BaAl4S7 (space group Pmn21)
functional: r²SCAN
volume per atom: 23 A^3/atom
experiment: volume = 22.61 Å³/atom (293 K, diffraction)

Ti3Nb2Mo (space group P21/m), (211) surface
functional: r²SCAN
work function Φ: 4.5 eV

orthorhombic ClO3SeSm (space group Pnma, no. 62), substitutional nitrogen on the oxygen site (N_O), Wyckoff 8d, x = 0.14, y = 0.58, z = 0.07, at equilibrium with the competing phases the host would decompose into
functional: r2SCAN with HSE06 band edges
formation energy ΔEf with the Fermi level at the center of the bandgap: 3.61 eV

rhombohedral CrInO2 (space group R-3m, no. 166), (11-20) plane strained biaxially by +0.5%
functional: r²SCAN
minimum optical phonon frequency ω_min at the Γ point (imaginary modes negative): 67.39 cm^-1

monoclinic BaCdLi2Sb2 (space group C2/m, no. 12)
functional: r²SCAN
average nearest-neighbor distance at the 12-coordinate Cd site: 3.105 angstrom

Nb4Zn2C (space group Fd-3m)
functional: r²SCAN
incompressibility: 198 GPa

Ba6BiP3 (space group P21/m), holes
functional: r2SCAN+SOC
remark: The undoped crystal's own electrons and holes change the coefficient by 10 μV/K or more up to 10¹⁸ per cm³ at 600 K and up to 10¹⁹ at 900 K, and the second set's often at heavier doping and lower temperature too. Those values hang on the gap, and on giving electrons and holes the same relaxation time. r2SCAN usually makes a gap too narrow. HSE06 gives these bands a gap of 0.78 eV
maximum PF/τ at room temperature: 6.0 ×10¹⁰ W/(m K² s)
maximum PF/τ at 600 K: 11 ×10¹⁰ W/(m K² s)
maximum PF/τ at 900 K: 14 ×10¹⁰ W/(m K² s)

hexagonal N2SeSnTi4 (space group P-6m2, no. 187)
functional: r²SCAN
CIE 1976 lightness: 76
a* value: 2
b*: 3
C*: 4

monoclinic Cu2MgSe3SiTe (space group Cm, no. 8)
functional: r2SCAN+SOC
remark: The undoped crystal's own electrons and holes change the coefficient by 10 μV/K or more up to 10¹⁸ per cm³ at 900 K, and the second set's often at heavier doping and lower temperature too. Those values hang on the gap, and on giving electrons and holes the same relaxation time. r2SCAN usually makes a gap too narrow. HSE06 gives these bands a gap of 1.70 eV
thermopower S (undoped, best-conducting direction, 600 K): -368 uV/K
thermopower S (undoped, best-conducting direction, 900 K): -258 uV/K
Seebeck coeff. (intrinsic, 2nd most conductive direction, 600 K): -700 uV/K
Seebeck coeff. (intrinsic, 2nd most conductive direction, 900 K): -464 uV/K
thermopower S at 600 K (undoped, direction of third-highest electrical conductivity): -805 uV/K
thermopower S at 900 K (undoped, direction of third-highest electrical conductivity): -508 uV/K

tetragonal H7LaMg2 (space group P4_12_12, no. 92)
functional: r²SCAN
static dielectric constant ε0: 17

orthorhombic Ag4BaGa2 (space group Cmmm, no. 65)
functional: r²SCAN
unscreened plasma frequency: 4.93 eV
Fermi velocity vF (rms): 7.46 ×10⁵ m/s
ρ0 × λ: 16.4 ×10⁻¹⁶ Ω m²
ħω_p,min: 4.63 eV
ħω_p (max): 5.21 eV
ρλ along the most favorable axis: 16.0 ×10⁻¹⁶ Ω m²

orthorhombic O7Ti2Y2 (space group Cmc2_1, no. 36)
functional: HSE06
computed Eg^dir: 5.04 eV
computed band gap including spin-orbit coupling: 4.97 eV

rhombohedral Br4HgMg (space group R-3m, no. 166)
functional: r2SCAN+rVV10
conduction-band density-of-states effective mass: 1.0 m_e
Nc at room temperature: 2.6e+19 cm^-3
energy difference between the first and second conduction bands: 2.35 eV
mh*: 2.3 m_e
hole density-of-states effective mass: 4.7 m_e
effective density of states at the valence band edge at room temperature: 2.6e+20 cm^-3

cubic HfIrPdSc (space group F-43m, no. 216)
functional: r²SCAN
real permittivity ε′ at 633 nm: -6.1
dielectric loss factor ε″ at 633 nm wavelength: 9.1

rhombohedral GeIn2MgO6 (space group R3, no. 146)
functional: r²SCAN
remark: signs depend on the cell's orientation
Pockels tensor component r13 (electronic part): -0.04 pm/V
Pockels tensor component r33 (electronic part): 0.53 pm/V
Pockels tensor component r11 (electronic part): -0.22 pm/V
Pockels tensor component r22 (electronic part): -0.13 pm/V
Pockels tensor component r51 (electronic part): -0.04 pm/V
Pockels tensor component r41 (electronic part): 0.00 pm/V

orthorhombic Ga2O8SbTa (space group Cmmm, no. 65)
functional: r²SCAN
highest LO frequency of the IR-active modes: 795 cm^-1